Simulation summary

Crystal; Space group; Case; observed; Method; Remark; Result
GaBAs2; #160; -; -; SOGGA11-X; -; theoretical direct band gap 2.765 eV
barium fluoride (111)–ruthenium aluminide (110) interface; -; -; -; r2SCAN+rVV10 with HSE06 band edges; -; n-type SBH 2.75 eV
MgCo4Ge6; #121; -; -; r2SCAN; -; "imaginary part of the interband dielectric function at 0.5 eV 30; imaginary part of the interband dielectric function at 0.75 eV 24; imaginary part of the interband dielectric function at 1 eV 12; imaginary part of the interband dielectric function at 1.25 eV 11; imaginary part of the interband dielectric function at 1.5 eV 16; imaginary part of the interband dielectric function at 2 eV 16"
Ni2CoFe3(PO4)6; #146; -; -; r2SCAN+U; -; volumetric mass density 3.55 g/cm^3
L12 NbCo3; -; -; NbCo3 (phase not stated): formation enthalpy -14.1 kcal/mol (298 K); HSE06; -; formation energy 0.31 eV per atom
AsO2; P21/m; -; -; r2SCAN+rVV10; -; "electron m* (∥ b) 0.35 mₑ; me* (3° from [10−1]) 1.7 mₑ; me* (5° from [101]) 2.3 mₑ"
K6BeSi8; #205; -; -; HSE06; -; theoretical Eg^dir 2.31 eV
Au7Ga3; #186; -; -; r2SCAN; -; "absorption cross section per unit volume of a small sphere in water from 400 to 700 nm 15 μm²/μm³; absorption cross section per unit volume of a small sphere in water from 700 to 1350 nm 3.4 μm²/μm³"
NiCu; P-6m2; -; -; r2SCAN; -; "ħω_p (intraband, unscreened) 5.70 eV; lowest principal unscreened plasma frequency 5.06 eV; first (lowest) plasmon energy 13.06 eV; −ε′/ε″ (633 nm) 0.48; solar absorptance αs (opaque) 32 %; luminous transmittance T_lum for a 10 nm thin film 22 %"
NaLiH2S2; #5; -; -; PBEsol+D3(BJ); doubtful: it includes the strain energy of another functional's geometry; formation energy -0.80 eV per atom
BaPdCr2O8; #147; -; -; r2SCAN; -; "T_ord (mean field) 99 K; Weiss constant θ 98 K"
HfTi2Ni2Pd2As4; #6; -; -; r2SCAN; -; density of states at the Fermi level with spin-orbit coupling 0.20 per eV per atom
ZrNbN2; #123; -; -; WC; -; density of electronic states g(E) within roughly 0.4 eV on either side of the Fermi level 0.448 states/eV per atom
CeAsO3; P21/c; -; -; r2SCAN+U; -; "number of electrons in occupied 4p states per As atom 1.8; occupied As 4p band center relative to the valence band maximum -5.41 eV; number of electrons in occupied 2p states per O atom 4.9; occupied O 2p band center relative to the valence band maximum -4.37 eV"
CuHg2GaSe4; I-4; +0.75% shear strain between [110] and [001]; -; r2SCAN; -; "strain energy per atom 0.128 meV atom⁻¹; stress in shear 0.217 GPa"
Ba3Y2O6; #139; (101) surface plane, 4.3 Å film; -; r2SCAN; -; conduction band minimum below the vacuum level 1.11 eV
C10H20MoN2O2; P-1; -; -; r2SCAN+rVV10; -; "electron DOS effective mass 12 mₑ; effective density of states at the conduction band edge at 300 K 1e+21 per cm³; gap to the next-higher conduction band 0.50 eV; DOS effective mass m*_DOS (holes) 17 mₑ; VB effective density of states at 300 K 1.8e+21 per cm³; energy offset between the first and second valence bands 1.33 eV"
PtV2Se7; C2/m; -; -; r2SCAN+rVV10; -; density of states at the Fermi level with spin-orbit coupling 0.16 per eV per atom
CrCl3 (chromium(III) chloride); #12; -; CrCl3 (rhombohedral low-temperature phase, R-3): saturation moment per atom 0.75 μB (in a saturating field, 2 K, magnetization); r2SCAN0; -; magnetic moment per atom 0.75 Bohr magnetons per atom
Tl4CePm3S8; #166; -; -; r2SCAN+rVV10; -; V/N 27.4 Å³/atom
Ge2BiInTe5; #8; -; -; r2SCAN; -; lowest zone-center optical phonon frequency (negative if imaginary) -57.12 1/cm
Y3PtGa3Ge2; #189; -; -; r2SCAN; -; "number of electrons in occupied 4d states per Y atom 2.1; occupied Y 4d band centre relative to EF -2.98 eV; number of electrons in occupied 5d states per Pt atom 8.9; occupied Pt 5d band centre relative to EF -4.29 eV; number of electrons in occupied 4s states per Ga atom 1.1; occupied Ga 4s band centre relative to EF -7.15 eV"
CdHg3ZnSe5; #44; at 2 GPa; -; Stillinger-Weber (force field); -; lowest zone-center optical phonon frequency (negative if imaginary) 35.85 1/cm
Rb2Li2PuO4; #12; -; -; r2SCAN+U; -; formation energy -2.37 eV per atom
V2P; Amm2; (120) surface; -; r2SCAN; -; γ_surf 2.31 J/m²
HfTiO4 (hafnium titanate); #88; point defect H_i; -; DD-RSH-CAM; -; "donor level (0/+1) above Ev 4.06 eV; donor level (0/+1) below Ec 1.91 eV; acceptor level (-1/0) above Ev 5.57 eV; acceptor level (-1/0) below Ec 0.39 eV"
CuCoMn4S8; #216; -; -; r2SCAN; -; "average Bader charge of Cu 0.63 e; average Bader charge of Co 0.88 e; average Bader charge of Mn 1.33 e; average Bader charge of S -0.86 e"
BaSn3Ge; Cm; -; -; r2SCAN; -; "width of the hyperbolic frequency range 0.00 eV; absorptive part ε2 of the interband dielectric function averaged from 800 to 2500 nm 49"
Sc5NCl8; #12; -; -; r2SCAN; -; bulk modulus K 38 GPa
Cs2LiScCl6; #166; point defect V_Cl, site 18h at 0.16 0.84 0.46; -; r2SCAN+rVV10 with HSE06 band edges; -; "donor level (0/+1) above Ev 4.58 eV; donor level (0/+1) below Ec 0.84 eV"
18H-silicon carbide; -; -; -; r2SCAN; -; "maximum longitudinal piezoelectric coefficient e33* 0.09 C m⁻²; maximum longitudinal piezoelectric strain coefficient 0.2 pC/N; largest shear component of the piezoelectric strain tensor 0.2 pC/N; magnitude of the hydrostatic piezoelectric coefficient dh 0.1 pC/N; longitudinal piezoelectric g constant maximised over direction 1.9 mV m/N; highest electromechanical coupling constant K² (thickness mode) 0.0 %"
potassium electro-sodalite (K4Al3Si3O12); -; -; -; r2SCAN; -; "electric field gradient Vzz at K 1.56 ×10²¹ V/m²; asymmetry parameter of the electric field gradient at K 0.00; magnitude of CQ(K) 2.27 MHz; maximum potassium nuclear quadrupole resonance (NQR) frequency 1.14 MHz; electric field gradient Vzz at Al -0.31 ×10²¹ V/m²; asymmetry parameter of the electric field gradient at Al 0.00"